{"formula": "monoclinic Cr3Se4", "sg": "C2/m", "xc": "DFT (r2SCAN)", "bulk modulus [GPa]": 70}
{"formula": "Cd1 Cl1 O2 Sb1", "sg": "C2/m", "xc": "DFT (r2SCAN)", "remark": "doubtful: the cell is unstable against strain in DFT", "bulk modulus [GPa]": 35}
{"formula": "Cr2 Na2 Np1 S6", "sg": "C2/m", "xc": "DFT (r2SCAN)", "bulk modulus [GPa]": 45}
{"formula": "Ge2 S1 Se7 Si1 Sn1", "sg": "P1", "xc": "PET-OMat-S (machine-learned potential)", "bulk modulus [GPa]": 14}
{"formula": "Ba5 Mn4 O21 Y8", "sg": "I4/m", "xc": "r2SCAN+U", "bulk modulus [GPa]": 124}
{"formula": "Ga1 N1 Ta2", "sg": "P6_3/mmc", "xc": "DFT (r2SCAN)", "bulk modulus [GPa]": 234}
{"formula": "Ti3RhAl2N", "sg": "Fd-3m", "xc": "DFT (r2SCAN)", "bulk modulus [GPa]": 185}
{"formula": "BaMg2AgGa", "sg": "I4mm", "xc": "PET-MAD-S 1.6 (machine-learned potential)", "bulk modulus [GPa]": 41}
{"formula": "vanadium", "sg": "Im-3m", "observed": "bulk modulus 162 GPa", "xc": "DFT (r2SCAN)", "bulk modulus [GPa]": 194}
{"formula": "Ti4CrAu3", "sg": "P4/mmm", "xc": "DFT (r2SCAN)", "bulk modulus [GPa]": 135}
{"formula": "Hf1 Hg1 S2", "sg": "R-3m", "xc": "PET-OMAD-S (machine-learned potential)", "bulk modulus [GPa]": 25}
{"formula": "Al1 Rh4 Si3", "sg": "R3", "xc": "DFT (r2SCAN)", "bulk modulus [GPa]": 217}